Computed values

According to r2SCAN+U, K2Mn3(HPO3)4 [R-3m] has an elastic stiffness constant C11 of 164 GPa, an elastic stiffness constant C12 of 70.3 GPa, an elastic stiffness constant C13 of 39.4 GPa, an elastic stiffness constant C33 of 77.0 GPa, an elastic stiffness constant C44 of 16.3 GPa and an elastic stiffness constant C14 of -0.7 GPa.

At the r2SCAN + spin-orbit coupling level, electron carriers in tetragonal silver indium gallium telluride (Ag₂InGaTe₄) [I4̄] (remark: The undoped crystal's own electrons and holes change the coefficient by 10 μV/K or more up to 10¹⁸ per cm³ at 900 K, and the second set's often at heavier doping and lower temperature too. Those values hang on the gap, and on giving electrons and holes the same relaxation time. r2SCAN usually makes a gap too narrow. HSE06 gives these bands a gap of 0.93 eV) shows a Seebeck coefficient S at T = 900 K and doping concentration 1e+18 cm⁻³ of -274 uV/K, a Seebeck coefficient S at T = 900 K and doping concentration 1e+19 cm⁻³ of -163 uV/K and a Seebeck coefficient S at T = 900 K and doping concentration 1e+20 cm⁻³ of -105 uV/K.

According to DFT (r2SCAN), cubic Ho-Cu-Al compound Ho₆Cu₁₆Al₇ [Fm3̄m] has a mean Bader effective charge QB of Ho of 1.42 e, a mean Bader effective charge QB of Cu of -0.98 e and a mean Bader effective charge QB of Al of 1.06 e.

At the DFT (r2SCAN) level, YMn4Al8 [I4/mmm] shows a 4d-projected local density of states at the Fermi level per eV per yttrium atom of 0.29, a 3d-projected local density of states at the Fermi level per eV per manganese atom of 0.51 and a 3p-projected local density of states at the Fermi level per eV per aluminum atom of 0.12.

At the DFT (r2SCAN) level, C15 Ni₂Y shows a mean Bader basin volume V_Bader of Y of 14.5 Å³ and a mean Bader basin volume V_Bader of Ni of 15.3 Å³.

At the r2SCAN+U level, triclinic Co₃NiCa₄Si₈O₂₄ [P1] shows an E_above_hull of 0.0 meV atom⁻¹ and a mass per unit volume of 3.76 g/cm^3.

According to DFT (r2SCAN), tetragonal barium nickel silicide (BaNiSi₃) [I4mm] has a reflectance dip wavelength of 610 nm and a dip reflectivity R_dip of 46 %.

According to PET-OMat-S (machine-learned potential), orthorhombic Ca₂CuO₃ (dicalcium cuprate) [Immm] (remark: without LO-TO splitting) has a highest Γ-point phonon frequency of 627 1/cm. As measured, it has a highest zone-centre phonon of 670 cm⁻¹ (powder, FTIR transmission).

At the DFT (r2SCAN) level, Cs2MoOBr5 [I4mm] shows a wavenumber of the lowest-lying optical phonon at the Brillouin zone centre (negative if imaginary) of 10.88 1/cm.

According to DFT (r2SCAN), orthorhombic TiY₄Si₂O₉F₆ [Cmcm] has a static dielectric constant κ of 11.7.

According to DFT (r2SCAN), a (111̄) slab of monoclinic palladium gold fluoride (PdAu₂F₈) [P2₁/c] (a half layer of F termination above F (out of AuF), Au (out of AuF), a half layer of F and F) has a Pd magnetic moment (topmost sites, within atomic spheres) of 1.35 μ_B.

According to r2SCAN with the coupling to phonons, tetragonal niobium cobalt phosphide (Nb₄CoP) [P4/mcc] has a Sommerfeld constant from r2SCAN with any spin-orbit coupling correction included of 16.21 mJ/(mol K²).

According to DFT (r2SCAN), a hexagonal Ru₃Zr₃Ge₂Si(0001) slab [P6̄2m] (Zr₃Si termination above Ru₃Ge₂) has a work function of 3.83 eV.

At the hybrid DFT (HSE06) level, C on P's site in Zn2Si2As3P [C2] shows a (-/0) charge transition level above the VBM of 0.03 eV and a (-/0) charge transition level below the CBM of 1.76 eV.

According to hybrid DFT (HSE06), monoclinic aluminum rhenium oxide (AlReO₄) [C2/m] has a calculated smallest direct gap of 0.85 eV, a mass per unit volume of 7.92 g/cm^3 and a decomposition energy (negative if stable) of 6 meV atom⁻¹.

According to r2SCAN+rVV10, orthorhombic cesium lithium gallium selenide (Cs₂Li₃GaSe₄) [Ibam] has an EFG Vzz (Cs) of -2.59 ×10²¹ V/m², an asymmetry parameter of the electric field gradient at Cs of 0.65, a magnitude of the Cs quadrupole coupling constant of 0.215 MHz, a highest zero-field quadrupole resonance frequency of the Cs nuclei of 0.044 MHz, an EFG Vzz (Ga) of 0.81 ×10²¹ V/m² and an asymmetry parameter of the electric field gradient at Ga of 0.34.